Q: What does r²SCAN give for InAs3 (space group R-3m)?
A: The unscreened intraband plasma energy is 2.61 eV, the lowest bare plasma energy over all polarisations is 2.33 eV, the lowest volume plasmon energy Ep is 15.96 eV, the total solar absorptance of an opaque surface is 53 %, the visible light transmittance of a 10 nm film is 19 % and the spectral extent of optical hyperbolicity is 0.00 eV.

Q: What does HSE06 give for Fr3Ge2Cl7 (space group I4/mmm)?
A: The calculated smallest direct gap is 1.88 eV, the calculated band gap including spin-orbit coupling is 1.81 eV and the calculated direct band gap with SOC is 1.81 eV.

Task: estimate the HSE06 result for Zn2Cd2MgS5 (space group Cm).
Answer: lattice constant a 13.28 Å, b 3.985 Å, unit-cell parameter c 9.795 Å, ρ 3.974 g cm⁻³, mean distance to the closest neighbouring atom 2.399 Å and lattice parameter β (conventional cell) 119.5 deg

Task: estimate the GGA-PBEsol result for SnLa4Se3 (space group I4/mmm) (-0.8% uniaxial deformation along [100]).
Answer: lowest zone-centre optic mode frequency (negative when imaginary) 64.83 cm^-1

Task: estimate the r²SCAN result for HfMgSc4 (space group P4/mmm).
Answer: EFG Vzz (Mg) -0.56 ×10²¹ V/m², Mg quadrupolar asymmetry parameter ηQ 0.00, modulus of the magnesium nuclear quadrupole coupling e²Qq/h 2.71 MHz, highest Mg NQR frequency 0.814 MHz, EFG Vzz (Hf) 11.1 ×10²¹ V/m² and Hf quadrupolar asymmetry parameter ηQ 0.00

Q: What does HSE06 give for NiTl2Cl3F (space group Immm)?
A: The calculated smallest direct gap is 3.39 eV and the calculated band gap including spin-orbit coupling is 3.36 eV.

Task: estimate the r2SCAN+rVV10 result for the body-centered tetragonal In(101)/zircon-type ZrSiO4(100) interface.
Answer: minimum distance across the interface d_min 2.37 Å and interface dipole Δ -0.22 eV

Q: What does HISS+SOC give for WRu3 (space group Pmmn)?
A: The average DOS within approximately ±0.2 eV of the Fermi level is 0.718 states/eV per atom.

Q: What does r2SCAN+rVV10 shifted to the HSE06 gap give for Ge4TeSe3 (space group R3m)?
A: The RI at 589 nm (polarization ⊥ c) is 5.57 and the refractive index n in the crystallographic c direction at λ = 589 nm is 5.17.

Q: What does vdW-DF3-opt1 give for Y3O2 (space group R-3m) (remark: doubtful: the average over energy may be far from the value at the Fermi level itself, and can even change the other way)?
A: The average DOS within approximately ±0.2 eV of the Fermi level is 0.844 states/eV per atom.

Task: estimate the r²SCAN result for RuLaSi2 (space group P21/m).
Answer: phonon energy ħω below which 50% of the resistivity ρ(77 K) arises 14 meV

Q: What does the study of doping limits (r2SCAN, against HSE06's band edges) give for MgCd3O4 (space group Pmn21)?
A: The p-type dopability limit above the valence band edge is 0.49 eV and the n-type Fermi-level pinning position below the conduction band edge is -2.09 eV.

Task: estimate the r²SCAN result for GaInCr4N2 (space group P-6m2).
Answer: chromium 3d density of states at the Fermi energy per eV per chromium atom 0.41, indium 5s density of states at the Fermi energy per eV per indium atom 0.026, indium 5p density of states at the Fermi energy per eV per indium atom 0.12, gallium 4s density of states at the Fermi energy per eV per gallium atom 0.012, gallium 4p density of states at the Fermi energy per eV per gallium atom 0.090 and nitrogen 2p density of states at the Fermi energy per eV per nitrogen atom 0.042

Q: What does r²SCAN give for TiHoSi (space group P4/nmm) (remark: 4f moments left out)?
A: The d ln M/d ln V is 0.45 and the modulus of hydrostatic compression is 97.2 GPa.

Task: estimate the r²SCAN result for CuPt5Rh4 (space group P4/mmm).
Answer: ΔEf 0.0 eV atom⁻¹

Q: What does r2SCAN+U give for MnFeP2O8 (space group Pmn21) (T = 600 K)?
A: The phonon thermal conductivity in the a direction inside one 100 nm grain is 2.5 W/(m·K), the single-grain lattice thermal conductivity κl (b axis, 100 nm grain) is 2.0 W/(m·K) and the κL ∥ c (within one 100 nm grain) is 2.0 W/(m·K).

Q: What does r²SCAN give for Sn2Mg2PAs3 (space group P1)?
A: The lattice constant a is 6.022 Å, the b is 6.059 Å, the unit-cell parameter c is 7.276 Å, the ρ is 4.178 g cm⁻³ and the mean distance to the closest neighbouring atom is 2.567 Å.

Q: What does r2SCAN+rVV10 give for La2NiSiI2 (space group P3m1)?
A: The electron band mass is 4.90 mₑ.

Q: What does r2SCAN with spin–orbit coupling give for VH2 (space group I4/mmm)?
A: The MAE/V is 0.80 MJ/m³ and the magnetic anisotropy energy (MAE) is 0.099 meV per magnetic atom.

Task: estimate the r2SCAN+rVV10 with HSE06 band edges result for Zn on Cd's site in CdZnSe2 (space group P-4m2) (in the growth that favours it most).
Answer: ΔEf(q = 0) with the Fermi energy at the VBM 0.00 eV

Q: What does r²SCAN give for Pt2Au3Zn4 (space group C2/m)?
A: The NN Au–Zn separation is 2.64 Å and the NN Pt–Zn separation is 2.66 Å.

As measured, SnF2 (C2/c) has a cohesive energy of 3.81 eV per atom (heats of formation) and a formation enthalpy of -672.1 kJ/mol (at 298 K, by solution calorimetry). As measured, SnF2 (monoclinic, C2/c) has a density of 4.85 g/cm³.
Task: estimate the r²SCAN result for SnF2 (space group P42/mnm).
Answer: energy above the convex hull 195 meV atom⁻¹, E_coh 3.88 eV atom⁻¹, ρ 4.56 g cm⁻³ and formation energy with SOC -2.199 eV atom⁻¹

Q: What does r²SCAN give for Sr8Pd5Pt (space group I-4)?
A: The strontium 4d density of states at the Fermi energy per eV per strontium atom is 0.38, the palladium 4d density of states at the Fermi energy per eV per palladium atom is 0.054 and the platinum 5d density of states at the Fermi energy per eV per platinum atom is 0.071.

Task: estimate the r2SCAN+rVV10 result for a neutral In vacancy defect (Vac_{In}) in AlIn7As8 (space group F-43m) (Wyckoff 4a, (x, y, z) = (0, 0, 0), In-rich chemical potentials).
Answer: defect formation energy (no ionic relaxation) 4.37 eV